Simulation summary

Zn4MnTe4Se (space group I-4) by r2SCAN meta-GGA -> E_form -0.61 eV/atom
trigonal Cs2NiO6Te (space group P-3m1), in the unit cell of Cs2PdTeO6 by r2SCAN meta-GGA -> G_H 18.83 GPa, Hill-averaged Young's modulus 47.06 GPa, elastic stiffness c11 41.56 GPa, elastic stiffness c12 18.47 GPa, elastic stiffness c13 0.90 GPa
Pd8Mn (space group I4/mmm), spins alternating (110) planes by HSE06 hybrid DFT -> DOS within ~0.4 eV of E_F 0.594 states/eV per atom, maximum site-projected spin moment 4.419 Bohr magnetons
monoclinic RbSb2 (space group C2/m), T/K = 600 by r2SCAN+rVV10 -> median heat-carrier MFP 4.2 nm, thermal-conductivity-weighted median phonon group velocity 1.3 km/s, median relaxation time τ of the heat carriers 3.0 ps
orthorhombic CsLaMgSe3 (space group Cmcm) by HSE06 hybrid DFT -> theoretical minimum direct energy gap 3.46 eV, theoretical band gap in the presence of spin-orbit coupling 3.23 eV, theoretical lowest direct energy gap with spin–orbit effects 3.34 eV
cubic Al7Sr8 (space group P2_13), (110) face, top layer Sr, then Sr (out of SrAl), Sr, Al (out of SrAl) and 2 Al by r2SCAN meta-GGA -> E_vac − E_F 2.47 eV
Ca2InOsO6 (space group P21/c) by r2SCAN meta-GGA -> principal EFG component V_zz at the Ca site -2.58 ×10²¹ V/m², EFG asymmetry parameter η at the Ca site 0.36, Ca NQCC (absolute value) 2.55 MHz, highest pure quadrupole resonance frequency of calcium 0.539 MHz, principal EFG component V_zz at the In site -2.46 ×10²¹ V/m², EFG asymmetry parameter η at the In site 0.54
tetragonal La2Rh2Y (space group P4/mbm) by r2SCAN meta-GGA -> plasma energy 2.63 eV, rms electron group velocity at E_F 2.71 ×10⁵ m/s, λ × ρ_0 21.2 ×10⁻¹⁶ Ω m², minimum plasma energy ħω_p 2.50 eV, largest intraband plasma frequency 2.69 eV, figure of merit ρλ along the optimal transport axis 20.4 ×10⁻¹⁶ Ω m²
tetragonal FPRuSr (space group P4/nmm), (100) face, thickness t = 14.0 Å by HSE06 hybrid DFT -> E_vac − E_F 3.49 eV
monoclinic O2Si (space group Cm) by r2SCAN meta-GGA -> centre of the most intense infrared absorption band 1093 cm-1, I_IR of the strongest band 553 km/mol, total infrared intensity 2346 km/mol, ω_LO,max 1259 cm-1
Ce3CoGe3 (space group Imm2), double counting: following, bands: pbesol, kelvin: 600 by PBEsol+DMFT at 600 K with no 4f levels on trivalent Ce -> share of the density of states projected onto magnetic ions at the poorer gap edge in dynamical mean-field theory (0 if there is no gap or a wide band sets it) 0.00 %
orthorhombic LiORb (space group Pnma), T/K = 300 by r2SCAN meta-GGA -> cutoff frequency for 50% of the phonon heat transport in 100 nm grains 108 cm-1, cutoff frequency for 90% of the phonon heat transport in 100 nm grains 411 cm-1
tetragonal Hf3Mn2Pt (space group P4/mmm) by r2SCAN meta-GGA -> mean atoms-in-molecules (AIM) charge on Hf 1.31 e, mean atoms-in-molecules (AIM) charge on Mn -1.13 e, mean atoms-in-molecules (AIM) charge on Pt -1.68 e
cubic BeCu (space group Pm-3m), spin-orbit: if heavy by anisotropic Eliashberg theory in r2SCAN -> anisotropic Eliashberg T_c (r2SCAN, with any spin-orbit correction) 0.0 K
monticellite (CaMgO4Si) (space group Pnma) by SCAN -> a 11.052 Å, b-axis lattice constant 6.345 Å, c 4.801 Å [measured: a = 11.105, b = 6.381, c = 4.821 Å (diffraction, on the paper's own axes)]
triclinic Ca13Pd2 (space group P-1) by r2SCAN meta-GGA -> density of electronic states at ε_F 0.93 per eV per atom